{"formula": "Ti6MoZn5", "sg": "Cmmm", "xc": "r2SCAN meta-GGA", "remark": "metallic, and in good metals electrons carry most of the heat", "Pugh's ratio B/G": 2.55, "P-wave velocity VP [km s⁻¹]": 5.61, "vt [km s⁻¹]": 2.85, "Debye sound velocity vD [km s⁻¹]": 3.19, "TD [K]": 382, "minimum lattice thermal conductivity κ_min [W m⁻¹ K⁻¹]": 1.0}
{"formula": "tetragonal intermetallic Ta3W4Cr", "sg": "P4/mmm", "xc": "r2SCAN meta-GGA", "remark": "metallic, and in good metals electrons carry most of the heat", "Pugh's ratio B/G": 2.70, "P-wave velocity VP [km s⁻¹]": 4.81, "vt [km s⁻¹]": 2.39, "Debye sound velocity vD [km s⁻¹]": 2.69, "TD [K]": 317, "minimum lattice thermal conductivity κ_min [W m⁻¹ K⁻¹]": 0.84}
{"formula": "Cd2TeS", "sg": "P3m1", "xc": "r2SCAN+rVV10", "Pugh's ratio B/G": 3.59, "P-wave velocity VP [km s⁻¹]": 3.56, "vt [km s⁻¹]": 1.60, "Debye sound velocity vD [km s⁻¹]": 1.81, "TD [K]": 174, "minimum lattice thermal conductivity κ_min [W m⁻¹ K⁻¹]": 0.39}
{"formula": "orthorhombic intermetallic Sc3Zr", "sg": "Imm2", "xc": "r2SCAN meta-GGA", "remark": "metallic, and in good metals electrons carry most of the heat", "Pugh's ratio B/G": 1.69, "P-wave velocity VP [km s⁻¹]": 5.49, "vt [km s⁻¹]": 3.16, "Debye sound velocity vD [km s⁻¹]": 3.51, "TD [K]": 361, "minimum lattice thermal conductivity κ_min [W m⁻¹ K⁻¹]": 0.78}
{"formula": "Zr2Rh", "sg": "I4/mmm", "xc": "r2SCAN meta-GGA", "remark": "metallic, and in good metals electrons carry most of the heat", "Pugh's ratio B/G": 2.60, "P-wave velocity VP [km s⁻¹]": 5.10, "vt [km s⁻¹]": 2.57, "Debye sound velocity vD [km s⁻¹]": 2.88, "TD [K]": 320, "minimum lattice thermal conductivity κ_min [W m⁻¹ K⁻¹]": 0.79, "measured": "Zr2Rh (I4/mcm): Debye temperature = 188 K (calorimetric, ac calorimetry)"}
{"formula": "orthorhombic CuHO5SrV", "sg": "P212121", "xc": "r2SCAN meta-GGA", "Pugh's ratio B/G": 1.89, "P-wave velocity VP [km s⁻¹]": 5.38, "vt [km s⁻¹]": 2.99, "Debye sound velocity vD [km s⁻¹]": 3.33, "TD [K]": 435, "minimum lattice thermal conductivity κ_min [W m⁻¹ K⁻¹]": 1.2}
{"formula": "cubic intermetallic CaYPd4", "sg": "F-43m", "xc": "r2SCAN meta-GGA", "remark": "metallic, and in good metals electrons carry most of the heat", "Pugh's ratio B/G": 2.87, "P-wave velocity VP [km s⁻¹]": 4.58, "vt [km s⁻¹]": 2.23, "Debye sound velocity vD [km s⁻¹]": 2.51, "TD [K]": 282, "minimum lattice thermal conductivity κ_min [W m⁻¹ K⁻¹]": 0.71}
{"formula": "rhombohedral Fe2MnO24P6Sb2", "sg": "R-3", "xc": "r2SCAN+U", "Pugh's ratio B/G": 1.50, "P-wave velocity VP [km s⁻¹]": 6.10, "vt [km s⁻¹]": 3.63, "Debye sound velocity vD [km s⁻¹]": 4.01, "TD [K]": 514, "minimum lattice thermal conductivity κ_min [W m⁻¹ K⁻¹]": 1.4}
{"formula": "monoclinic C4H8N2O6U", "sg": "C2/c", "xc": "r2SCAN+rVV10", "Pugh's ratio B/G": 1.99, "P-wave velocity VP [km s⁻¹]": 3.25, "vt [km s⁻¹]": 1.78, "Debye sound velocity vD [km s⁻¹]": 1.99, "TD [K]": 278, "minimum lattice thermal conductivity κ_min [W m⁻¹ K⁻¹]": 0.83}
{"formula": "Nb10Ga6C", "sg": "P-31m", "xc": "r2SCAN meta-GGA", "remark": "metallic, and in good metals electrons carry most of the heat", "Pugh's ratio B/G": 1.74, "P-wave velocity VP [km s⁻¹]": 6.22, "vt [km s⁻¹]": 3.55, "Debye sound velocity vD [km s⁻¹]": 3.94, "TD [K]": 465, "minimum lattice thermal conductivity κ_min [W m⁻¹ K⁻¹]": 1.2}
{"formula": "tetragonal lanthanum cobalt iridium phosphide La2CoIr4P3", "sg": "P-4m2", "xc": "r2SCAN meta-GGA", "remark": "metallic, and in good metals electrons carry most of the heat", "Pugh's ratio B/G": 2.14, "P-wave velocity VP [km s⁻¹]": 5.09, "vt [km s⁻¹]": 2.73, "Debye sound velocity vD [km s⁻¹]": 3.05, "TD [K]": 353, "minimum lattice thermal conductivity κ_min [W m⁻¹ K⁻¹]": 0.89}
{"formula": "Sc6PtSn2", "sg": "P-62m", "xc": "r2SCAN meta-GGA", "remark": "metallic, and in good metals electrons carry most of the heat", "Pugh's ratio B/G": 3.00, "P-wave velocity VP [km s⁻¹]": 4.47, "vt [km s⁻¹]": 2.15, "Debye sound velocity vD [km s⁻¹]": 2.41, "TD [K]": 254, "minimum lattice thermal conductivity κ_min [W m⁻¹ K⁻¹]": 0.61}
{"formula": "cubic lanthanum copper antimonide La3Cu3Sb4", "sg": "I-43d", "xc": "r2SCAN meta-GGA", "Pugh's ratio B/G": 1.51, "P-wave velocity VP [km s⁻¹]": 4.30, "vt [km s⁻¹]": 2.55, "Debye sound velocity vD [km s⁻¹]": 2.83, "TD [K]": 291, "minimum lattice thermal conductivity κ_min [W m⁻¹ K⁻¹]": 0.63}
{"formula": "matlockite-type barium fluoroiodide", "sg": "P4/nmm", "xc": "r2SCAN+rVV10", "Pugh's ratio B/G": 1.90, "P-wave velocity VP [km s⁻¹]": 3.30, "vt [km s⁻¹]": 1.83, "Debye sound velocity vD [km s⁻¹]": 2.04, "TD [K]": 199, "minimum lattice thermal conductivity κ_min [W m⁻¹ K⁻¹]": 0.42}
{"formula": "tetragonal intermetallic SrGa4Al3", "sg": "P4/mmm", "xc": "r2SCAN meta-GGA", "remark": "metallic, and in good metals electrons carry most of the heat", "Pugh's ratio B/G": 2.18, "P-wave velocity VP [km s⁻¹]": 4.67, "vt [km s⁻¹]": 2.49, "Debye sound velocity vD [km s⁻¹]": 2.78, "TD [K]": 301, "minimum lattice thermal conductivity κ_min [W m⁻¹ K⁻¹]": 0.71}
{"formula": "tetragonal palladium telluride Pd3Te", "sg": "I-4", "xc": "r2SCAN meta-GGA", "remark": "metallic, and in good metals electrons carry most of the heat", "Pugh's ratio B/G": 11.7, "P-wave velocity VP [km s⁻¹]": 3.76, "vt [km s⁻¹]": 1.04, "Debye sound velocity vD [km s⁻¹]": 1.19, "TD [K]": 136, "minimum lattice thermal conductivity κ_min [W m⁻¹ K⁻¹]": 0.48}
{"formula": "Sr5NbN4F2", "sg": "Amm2", "xc": "r2SCAN meta-GGA", "Pugh's ratio B/G": 2.32, "P-wave velocity VP [km s⁻¹]": 4.79, "vt [km s⁻¹]": 2.50, "Debye sound velocity vD [km s⁻¹]": 2.80, "TD [K]": 313, "minimum lattice thermal conductivity κ_min [W m⁻¹ K⁻¹]": 0.77}
{"formula": "tetragonal intermetallic Zr2Ni2Au", "sg": "P4/mbm", "xc": "r2SCAN meta-GGA", "remark": "metallic, and in good metals electrons carry most of the heat", "Pugh's ratio B/G": 2.43, "P-wave velocity VP [km s⁻¹]": 4.96, "vt [km s⁻¹]": 2.56, "Debye sound velocity vD [km s⁻¹]": 2.87, "TD [K]": 337, "minimum lattice thermal conductivity κ_min [W m⁻¹ K⁻¹]": 0.87}
{"formula": "monoclinic intermetallic CoNi2", "sg": "C2/c", "xc": "r2SCAN meta-GGA", "remark": "metallic, and in good metals electrons carry most of the heat", "Pugh's ratio B/G": 2.09, "P-wave velocity VP [km s⁻¹]": 6.26, "vt [km s⁻¹]": 3.38, "Debye sound velocity vD [km s⁻¹]": 3.78, "TD [K]": 512, "minimum lattice thermal conductivity κ_min [W m⁻¹ K⁻¹]": 1.5}
{"formula": "trigonal rubidium uranium tantalum sulfide RbUTaS6", "sg": "P312", "xc": "r2SCAN+rVV10", "Pugh's ratio B/G": 2.66, "P-wave velocity VP [km s⁻¹]": 2.88, "vt [km s⁻¹]": 1.44, "Debye sound velocity vD [km s⁻¹]": 1.61, "TD [K]": 156, "minimum lattice thermal conductivity κ_min [W m⁻¹ K⁻¹]": 0.34}
{"formula": "orthorhombic intermetallic Sr3Cu3Zn", "sg": "Cmcm", "xc": "r2SCAN meta-GGA", "remark": "metallic, and in good metals electrons carry most of the heat", "Pugh's ratio B/G": 2.03, "P-wave velocity VP [km s⁻¹]": 3.55, "vt [km s⁻¹]": 1.94, "Debye sound velocity vD [km s⁻¹]": 2.16, "TD [K]": 220, "minimum lattice thermal conductivity κ_min [W m⁻¹ K⁻¹]": 0.48}
{"formula": "BaMg2PtGe", "sg": "I4mm", "xc": "r2SCAN meta-GGA", "remark": "metallic, and in good metals electrons carry most of the heat", "Pugh's ratio B/G": 2.27, "P-wave velocity VP [km s⁻¹]": 3.81, "vt [km s⁻¹]": 2.01, "Debye sound velocity vD [km s⁻¹]": 2.24, "TD [K]": 233, "minimum lattice thermal conductivity κ_min [W m⁻¹ K⁻¹]": 0.53}
{"formula": "SrLa2IrO6", "sg": "P21/c", "xc": "r2SCAN meta-GGA", "Pugh's ratio B/G": 3.34, "P-wave velocity VP [km s⁻¹]": 5.07, "vt [km s⁻¹]": 2.35, "Debye sound velocity vD [km s⁻¹]": 2.64, "TD [K]": 322, "minimum lattice thermal conductivity κ_min [W m⁻¹ K⁻¹]": 0.91}
{"formula": "monoclinic MnS6Te2", "sg": "C2/m", "xc": "r2SCAN+rVV10", "Pugh's ratio B/G": 2.77, "P-wave velocity VP [km s⁻¹]": 3.25, "vt [km s⁻¹]": 1.60, "Debye sound velocity vD [km s⁻¹]": 1.80, "TD [K]": 188, "minimum lattice thermal conductivity κ_min [W m⁻¹ K⁻¹]": 0.44}